Compound  Space group  Case  Method  Computed E_g [eV]  measured
monoclinic CH6N6O  P2_1/c  -  hybrid DFT (HSE06)  5.3  -
PtCoO2  R-3m  +1.2% biaxial strain in the (0001) plane  hybrid DFT (HSE06)  0.0  unstrained PtCoO2 (delafossite 3R, R-3m): band gap = 0 eV (metallic, no gap)
orthorhombic SrYAgSe3  Cmcm  ε_biax = +1.5% in the (100) plane  DFT-LDA  1.3  -
H2Pb2SOI2  Cm  -  hybrid DFT (HSE06)  2.6  -